Calculated properties

| crystal | symmetry | system | theory | remark | result | experiment |
|---|---|---|---|---|---|---|
| α-dilithium oxide | - | +0.75% shear strain between [001] and [110] | PBEsol | without LO-TO splitting | highest Γ-point phonon frequency 536 cm⁻¹ | unstrained Li2O (antifluorite, Fm-3m): highest zone-centre phonon 520 cm⁻¹ (powder, Raman spectroscopy) |
| intermetallic BeAl3 | Pm-3m | - | r²SCAN with the coupling to phonons | - | γ (r2SCAN) 5.47 mJ/(mol K²) | - |